{"compound": "hexagonal ordered W0.5Mo0.5Se2", "space_group": "P-6m2, no. 187", "system": "conduction electrons", "method": "HSE06 + spin-orbit coupling", "thermopower S with 1e+18 carriers/cm³ at 600 K [uV/K]": -678, "thermopower S with 1e+19 carriers/cm³ at 600 K [uV/K]": -480, "thermopower S with 1e+20 carriers/cm³ at 600 K [uV/K]": -288, "thermopower S with 1e+21 carriers/cm³ at 600 K [uV/K]": -121}
{"compound": "hexagonal Sc2SbBi", "space_group": "P6_3/mmc, no. 194", "method": "vdW-DF3-opt1", "electronic density of states near the Fermi level (within about 0.2 eV) [states/eV per atom]": 0.231}
{"compound": "I4/mmm In(101) on P63/mmc Zr(0001), fit 3", "method": "r2SCAN+rVV10", "work of separation per unit area [J m-2]": 2.83, "shortest film–substrate distance [Å]": 3.10, "contact potential difference V_CPD [eV]": -0.350}
{"compound": "Y2O3", "system": "interstitial Na diffusion, bixbyite, singly positive", "method": "RPA+ on HSE06's orbitals", "remark": "this method missed its lab check", "migration barrier in all three dimensions [eV]": 1.13}
{"compound": "monoclinic Ca2NbN3", "space_group": "C2/c, no. 15", "system": "(010) in-plane biaxial strain of -1%", "method": "r²SCAN", "longest Nb–X distance (X = first-shell neighbor) [Å]": 2.014, "strain perpendicular to the (010) plane [%]": 0.635}
{"compound": "rhombohedral InSI", "space_group": "R3m, no. 160", "method": "TASK", "theoretical difference between the minimum direct gap and the fundamental gap with the TASK functional [eV]": 0.41}
{"compound": "Sc3Co2Ga9", "space_group": "Immm", "method": "r²SCAN", "volume per atom [Å^3/atom]": 16}
{"compound": "orthorhombic La3Cu", "space_group": "Pnma, no. 62", "system": "(100) surface, t_film = 10.5 Å", "method": "HSE", "theoretical electronic band gap [eV]": 0.0}
{"compound": "trigonal NiMn2O8", "space_group": "P-3, no. 147", "method": "r2SCAN+U+rVV10 shifted to the HSE06 gap", "static refractive index n(0)": 2.50, "high-frequency relative permittivity": 6.24, "index of refraction at 589 nm": 2.88, "long-wavelength Δn": 0.032, "optical birefringence at 589 nm": 0.039, "photon energy hν at the 1 per micron onset of direct absorption [eV]": 2.41}
{"compound": "tetragonal LiOH", "space_group": "P4/nmm, no. 129", "method": "HSE", "theoretical electronic band gap [eV]": 6.2}
{"compound": "triclinic Ag2CdZnF8", "space_group": "P-1, no. 2", "method": "r²SCAN", "effective mass of electrons [m_0]": 5.40}
{"compound": "hexagonal AuTi4N3", "space_group": "P6_3/mmc, no. 194", "method": "r²SCAN", "density of electronic states at εF [per eV per atom]": 0.34}
{"compound": "orthorhombic Ti3MoNi", "space_group": "Cmcm, no. 63", "method": "r²SCAN", "Ni quadrupolar coupling magnitude [MHz]": 9.43, "highest-frequency Ni NQR line [MHz]": 4.73}
{"compound": "monoclinic Cu2ZrTe3", "space_group": "C2/m, no. 12", "method": "r2SCAN+rVV10", "bulk modulus B0 [GPa]": 49}
{"compound": "orthorhombic CoNiPt2", "space_group": "Pmmm, no. 47", "method": "r²SCAN", "volume-normalized absorption cross section of a small nanosphere in water (400–700 nm) [μm²/μm³]": 12, "volume-normalized absorption cross section of a small nanosphere in water (700–1350 nm) [μm²/μm³]": 3.4}
{"compound": "orthorhombic SrNiSn2", "space_group": "Cmcm, no. 63", "method": "r²SCAN", "modulus of elasticity in shear [GPa]": 32.2, "elastic modulus (E) [GPa]": 82.6, "Poisson's ratio ν": 0.28, "mass density [g/cc]": 6.54, "incompressibility K [GPa]": 63.0, "universal elastic anisotropy index": 0.31}
{"compound": "zinc-blende GaAs", "space_group": "F-43m", "system": "N on As's site next to interstitial H", "method": "HSE", "remark": "shallow levels aren't counted", "highest stable charge state q_max [e]": 1}
{"compound": "orthorhombic BaTeSeS", "space_group": "Pmm2, no. 25", "method": "HSE12s", "volume per atom [Å^3/atom]": 30}
{"compound": "FeGa", "space_group": "Pmna", "method": "r²SCAN", "theoretical electronic band gap [eV]": 0.0}
{"compound": "orthorhombic LiAgThTe3", "space_group": "Cmcm, no. 63", "method": "r2SCAN+rVV10", "principal EFG component Vzz at the Th site [×10²¹ V/m²]": 8.70, "thorium electric field gradient (EFG) asymmetry parameter": 0.24, "Th quadrupolar coupling magnitude [MHz]": 654, "highest-frequency Th NQR line [MHz]": 194}
{"compound": "orthorhombic TiMoB", "space_group": "Cmcm, no. 63", "method": "r²SCAN", "reflectivity at 450 nm [%]": 53, "reflectivity at 550 nm [%]": 55, "reflectivity at 633 nm [%]": 57, "reflectivity at 650 nm [%]": 58}
{"compound": "tetragonal HfAuZn2", "space_group": "P4/mmm, no. 123", "method": "r²SCAN", "ε′(633 nm)": -7.9, "absorptive part ε2 of the complex permittivity for 633 nm light": 9.7}
{"compound": "Cs2CuNbSe4", "space_group": "Fddd", "method": "r²SCAN", "b [Å]": 14.746, "c lattice constant [Å]": 25.791, "lab value": "a = 5.804, b = 14.486, c = 25.418 Å (293 K, diffraction, on the paper's own axes)"}
{"compound": "rhombohedral Ga5N2P2Sb", "space_group": "R3m, no. 160", "method": "SevenNet-0 (machine-learned potential)", "remark": "without LO-TO splitting", "highest optical phonon frequency at Γ [cm-1]": 434}